First-principles data

formula & symmetry & case & measured & theory & remark & result \\
\hline
cubic BaCl2 & Fm-3m & at 2 GPa & - & GW (G0W0@PBE) & - & computed E_gap 8.00 eV \\
MoWNb & Cmcm & - & - & DFT-PBE & - & cell volume per atom 16.5 Å³ per atom \\
MgZnV2F10 & C2 & - & - & DFT-r2SCAN & doubtful & hole effective mass mh* harmonically averaged over directions 6.987 m₀ \\
CrBa2O4 & Pnma & neutral Vac_O & - & r2SCAN+U & - & net magnetic moment of the vacancy supercell relative to the pristine supercell 0.00 μB \\
Al2RhTi & P4/mmm & - & - & DFT-PBEsol & - & cell volume per atom 14.5 Å³ per atom \\
B2 CuPd & Pm-3m & - & - & DFT (LDA) & - & ⟨vF⟩ 3.724 10⁵ m/s \\
ReNaN2 & P6_3/mmc & - & - & DFT-r2SCAN & - & cell volume per atom 10.5 Å³ per atom \\
TmB2C2(001) surface & P4/mbm & - & - & RPBE & - & RPBE activation energy for NH3 dissociation from the gas phase 0.01 eV; activation barrier Ea for NH3(ads) dissociation calculated with the RPBE functional 1.05 eV; NH3 dissociation TS energy (RPBE) 0.01 eV; RPBE molecular adsorption energy of NH3 -1.04 eV \\
ZrCuNaSe3 & Pnma & - & band gap 1.0 eV (powder, diffuse reflectance) & DFT-HSE06 & - & computed E_gap 1.04 eV \\
Pb3Pd5K & P4/mmm & - & - & DFT-r2SCAN & - & D_calc 9.82 g cm⁻³; E_coh per atom 3.54 eV per atom; D(EF) 0.45 per eV per atom \\
AuAsTe4 & C2/m & - & - & DFT-PBEsol & - & magnetic moment 0.00 μB per atom \\
RhMn3Lu2 & Cmcm & - & - & DFT-r2SCAN & - & maximum atomic magnetic moment μ_max 3.61 μB; saturation magnetic polarisation Js 0.00 T; absolute DOS spin polarization at EF 0.0 %; FM stabilisation energy against the most favourable competing order -187.7 meV per magnetic atom \\
B2PSb & R3m & uniaxial strain ε = +3% along [0001] & - & PBE+D3(BJ) & - & computed minimum direct energy gap 1.565 eV \\
BaRuPtAs2 & I4/mmm & - & - & DFT-r2SCAN & - & D_calc 8.90 g cm⁻³; energy above the lowest-energy combination of other phases 66 meV/atom; E_coh per atom 4.75 eV per atom; D(EF) 0.53 per eV per atom \\
ThNI & P4/nmm & - & - & DFT-HSE06 & - & computed smallest direct gap 3.72 eV \\
LaSbTe & Pnma & - & - & rev-vdW-DF2 & - & D_calc 6.95 g cm⁻³; D(EF) 0.178 per eV per atom \\
TlRb2IBr2 & P-3m1 & - & - & DFT-HSE06 & - & computed E_gap 3.97 eV \\
AlLiF4 & C2/c & - & - & r2SCAN+rVV10 & - & computed smallest direct gap 8.46 eV \\
V2F5 & C2/c & - & - & r2SCAN+U & the magnetic order is undecided & maximum atomic magnetic moment μ_max 1.90 μB; saturation magnetic polarisation Js 0.69 T; absolute DOS spin polarization at EF 100 %; FM stabilisation energy against the most favourable competing order 2.9 meV per magnetic atom \\
RbLiGeF6 & F-43m & - & - & DFT-HSE06 & - & computed E_gap 8.59 eV \\
VGeSi & I4mm & - & - & DFT-PBEsol & - & mean ρ0 × λ over crystal directions 12.26 10⁻¹⁶ Ω m²; in-plane ρ0 × λ (⊥ c) 11.29 10⁻¹⁶ Ω m²; (ρλ)_c 14.80 10⁻¹⁶ Ω m²; Poisson's ratio (Voigt–Reuss–Hill average) 0.192; polycrystalline longitudinal elastic wave velocity vl 7.296 km s⁻¹; polycrystalline transverse sound velocity 4.505 km s⁻¹ \\
V3O5 & P2_1/c & - & V3O5 (low-temperature phase, P2/c): density 4.72 g/cm³ (298 K, calculated from X-ray cell) & r2SCAN+U & - & D_calc 4.31 g cm⁻³ \\
HfSi & Cmcm & - & - & PBEsol, harmonic & - & PBEsol frequency of the lowest zone-center optical mode (imaginary given as negative) 118 cm^-1; PBEsol maximum zone-center phonon frequency without the nonanalytic term 419 cm^-1; PBEsol-calculated frequency of the lowest-lying cell-doubling phonon (negative for an unstable mode) 78 cm^-1; PBEsol frequency of the most unstable phonon mode (negative, or 0 if no mode is unstable) 0 cm^-1; maximum phonon frequency (PBEsol) 436 cm^-1; average phonon frequency (PBEsol) 237 cm^-1 \\
Mn2Ge & I4/mmm & - & - & DFT-r2SCAN & - & D_calc 6.82 g cm⁻³; E_coh per atom 3.60 eV per atom; D(EF) 0.507 per eV per atom \\